Simulation summary

1. rhombohedral Nb$_4$Rh in No. 166: r²SCAN+SOC atomic volume 17.1 Å³ per atom
2. monoclinic Si(PO$_4$)(OH) in No. 15: HSE06 computed bandgap 7.91 eV
3. monoclinic InGaZnO$_4$ in No. 10, antisite Zn on the Ga sublattice next to a Sn atom occupying an In lattice site, an ordered alloy: HSE06 binding energy (isolated defects minus complex) for (Sn$_{\mathrm{In}}$–Zn$_{\mathrm{Ga}}$)$^{+}$ formed from Sn$_{\mathrm{In}}^{+}$ + Zn$_{\mathrm{Ga}}^{0}$ 0.07 eV, binding energy (isolated defects minus complex) for (Sn$_{\mathrm{In}}$–Zn$_{\mathrm{Ga}}$)$^{0}$ formed from Sn$_{\mathrm{In}}^{+}$ + Zn$_{\mathrm{Ga}}^{-}$ 0.32 eV
4. monoclinic CsThS$_3$ in No. 12: r²SCAN+rVV10 sulfur 3p band centre (filled states only, valence band top at zero) -2.16 eV
5. cubic ScPtZnAl in No. 216: r2SCAN Pt–Al nearest-neighbor distance 2.74 Å, Sc–Pt nearest-neighbor distance 2.74 Å, Sc–Zn nearest-neighbor distance 2.74 Å
6. cubic Cu$_3$PSe$_4$ in No. 215, +0.5% biaxial strain in the (001) plane: r2SCAN (remark: without LO-TO splitting) highest optical phonon frequency at Γ 318 cm-1
7. B2 RhGa in No. 221: HSE06+D3 lattice constant a 2.959 Å [measured: a = 3.006 Å (B2)]
8. orthorhombic Ba$_4$Ti$_3$O$_{10}$ in No. 42, Ta atom occupying a Ti lattice site, site 4a at 0 0 0.49, in the growth that favours it most: r²SCAN with HSE06 band edges (remark: further charges may be stable) midgap formation energy -1.49 eV
9. MgCdSe2 in R3m: HSE06 computed bandgap 2.31 eV
10. orthorhombic BeSiN$_2$ in No. 29: r²SCAN+rVV10 atomic volume 8.3 Å³ per atom [measured: BeSiN2 (Pna21): volume 8.36 Å³/atom (diffraction)]
11. hexagonal Ca$_{10}$Pt$_7$Ge$_3$ in No. 193: r2SCAN Ge-site V$_{zz}$ -4.92 ×10²¹ V/m², magnitude of the Ge quadrupole coupling constant 23.3 MHz, max. NQR freq. (Ge) 3.87 MHz
12. tetragonal Hf$_4$MnIn$_3$ in No. 123: r2SCAN Fermi-level DOS including spin-orbit effects 0.55 per eV per atom
13. SiSn in P-6m2, +2% biaxial strain in the (0001) plane: PET-OMAD-S (machine-learned potential) direction-averaged lattice contribution to the thermal conductivity at 300 K 32.35 W/(m K), in-plane (⊥ c) lattice thermal conductivity at 300 K 33.95 W/(m K), lattice thermal conductivity κ$_L$ along c at 300 K 29.15 W/(m K), direction-averaged lattice contribution to the thermal conductivity at 300 K with every element isotopically pure 37.64 W/(m K)
14. tetragonal LaCo$_2$Zn$_2$ in No. 139, on the lattice of LaPt2Zn2: PBEsol bulk modulus B$_0$ 33 GPa
15. tetragonal Ca$_2$Ir$_3$PdSn$_4$ in No. 115: r2SCAN mean Bader charge on calcium atoms 1.47 e, mean Bader charge on iridium atoms -1.42 e, mean Bader charge on palladium atoms -0.62 e, mean Bader charge on tin atoms 0.49 e
16. HgC4N2H4Cl2 in C2/m: r²SCAN+rVV10 C quadrupolar asymmetry parameter η$_Q$ 0.66, N-site V$_{zz}$ -7.61 ×10²¹ V/m², N quadrupolar asymmetry parameter η$_Q$ 0.51, magnitude of the N quadrupole coupling constant 3.76 MHz, max. NQR freq. (N) 3.30 MHz
17. Sc4Ru2RhSn in R-3m: r2SCAN scandium 3d occupation number per atom 1.8, mean energy of the filled scandium 3d states measured from the Fermi level -2.21 eV, ruthenium 4d occupation number per atom 7.5, mean energy of the filled ruthenium 4d states measured from the Fermi level -2.08 eV, rhodium 4d occupation number per atom 8.4, mean energy of the filled rhodium 4d states measured from the Fermi level -2.88 eV
18. S4I2O15 in P1: r²SCAN+rVV10 ω$_{max}$ 1448 cm-1, highest LO phonon frequency at Γ 1448 cm-1, DOS-weighted average phonon frequency ω$_{av}$ 492 cm-1, Debye temperature Θ$_D$ based on the mean phonon frequency ⟨ω⟩ 944 K, width of the largest phonon bandgap 131 cm-1, E$_{ZPE}$ 91.5 meV/atom
19. tetragonal ZrRhAuZn in No. 119: r2SCAN unscreened free-carrier plasma energy ħω_p 1.92 eV, smallest principal value of unscreened ħω_p 1.71 eV, lowest volume plasmon energy E$_p$ 13.00 eV, solar absorptance α$_s$ (opaque) 45 %, visible light transmittance of a 10 nm film 18 %, width of the hyperbolic frequency range 0.00 eV
20. orthorhombic In$_3$Ga$_3$As$_2$Bi$_4$ in No. 25, on the lattice of In3Ga3As2Sb4: EV93 DOS near E$_F$ (about ±0.4 eV) 0.076 states/eV per atom
21. monoclinic Zr$_2$TiPtSi$_4$ in No. 6: r2SCAN E$_{form}$ -0.70 eV per atom
22. rhombohedral FrLuSe$_2$ in No. 166: SCAN+rVV10 E$_{form}$ -1.86 eV per atom
23. fluorite-type PtSn$_2$, +1.2% biaxial strain in the (110) plane: PET-OMAD-S (machine-learned potential) (remark: without LO-TO splitting) highest optical phonon frequency at Γ 144 cm-1
24. monoclinic Rb$_2$Au$_2$PaTe$_4$ in No. 12: r²SCAN+rVV10 Rb-site V$_{zz}$ 1.07 ×10²¹ V/m², magnitude of the Rb quadrupole coupling constant 3.44 MHz, max. NQR freq. (Rb) 1.98 MHz
25. RbLiCuBr4 in P-1: HSE06 largest magnitude of the magnetisation integrated over one Cu-centred atomic sphere 0.58 μB
26. In4GaN5 in I4/m, +0.8% uniaxial strain along [100]: PBEsol atomic volume 12.0 Å³ per atom
27. HoAlO3 in Pnma: r2SCAN shear modulus of elasticity 128 GPa, tensile modulus 321 GPa, Poisson ratio 0.25, calculated density 7.92 g/cc, bulk modulus under hydrostatic loading 216 GPa, elastic anisotropy index Aᵁ 0.22
28. Hf2(PO4)2(SeO4) in Cc: r2SCAN effective electron mass at 2° to the a* axis 0.73 mₑ, electron effective mass at 2° from the c axis 9.6 mₑ, m$_e$* along b 13 mₑ
29. GaSbSe4 in P-42c: PET-OMat-S+D3(BJ) (machine-learned potential) atomic volume 31.0 Å³ per atom
30. RuCoPbO6 in P312: HSE06 (remark: doubtful) wavenumber of the lowest-lying optical phonon at the Brillouin zone centre (negative if imaginary) 115.3 cm-1
31. trigonal AgMnIrCl$_6$ in No. 163: r²SCAN+U m$_e$* in the ab plane 3.8 mₑ, effective electron mass in the c direction 1.2 mₑ
32. orthorhombic CaNiOs$_2$O$_8$ in No. 65: r²SCAN+U magnitude of the Ni spin magnetic moment with spin-orbit coupling 1.67 μB